We ran r2SCAN+U on CaAg2CoF6 (P2_1/c, monoclinic) and found that its atomic volume is 14 Å^3/atom. We ran DFT (r2SCAN) on HfMnGe (P-62m, hexagonal) and found that its atomic volume is 17 Å^3/atom. We ran DFT (LDA) on Cd5HgTe6 (P3m1, trigonal) and found that its atomic volume is 34 Å^3/atom. When Ni5GaP (P4/mmm) is calculated with DFT (r2SCAN), the atomic volume is 11 Å^3/atom. When Pb2SnBr6 (R-3m, rhombohedral) (at p = 3 GPa) is calculated with r2SCAN+rVV10, the atomic volume is 31 Å^3/atom. We ran DFT (r2SCAN) on RbHS2O7 (P2_1/c, monoclinic) and found that its atomic volume is 15 Å^3/atom. As measured, BiSI (Pnma) has a volume of 29.62 Å³/atom (diffraction). We ran HSE06+D3 on BiSI (P21/m) and found that its atomic volume is 36 Å^3/atom. We ran hybrid DFT (HSE06) on Na4AgF4Br (Cm, monoclinic) and found that its atomic volume is 17 Å^3/atom. We ran DFT (r2SCAN) on Ca2Mg3Au4 (P2_1/c, monoclinic) and found that its atomic volume is 21 Å^3/atom. As measured, FePO4 (P3121) has a volume of 13.73 Å³/atom (diffraction). We ran r2SCANh on FePO4 (ferric orthophosphate) (I-4, tetragonal) and found that its atomic volume is 17 Å^3/atom. We ran r2SCAN+rVV10 on C12H18CuN4O4 (P21) and found that its atomic volume is 8 Å^3/atom. When Y7NbPd40Sn8 (I4/mmm, tetragonal) is calculated with DFT (r2SCAN), the atomic volume is 18 Å^3/atom. When NbRh5Pt6 (Immm) is calculated with DFT (r2SCAN), the atomic volume is 15 Å^3/atom. When HfIrGa (P-62m) is calculated with DFT (r2SCAN), the atomic volume is 17 Å^3/atom. When Y2Au3Al4Si2 (Cmmm) is calculated with DFT (r2SCAN), the atomic volume is 19 Å^3/atom. When Al2Am2SiO7 (P2_1, monoclinic) is calculated with DFT (r2SCAN), the atomic volume is 14 Å^3/atom.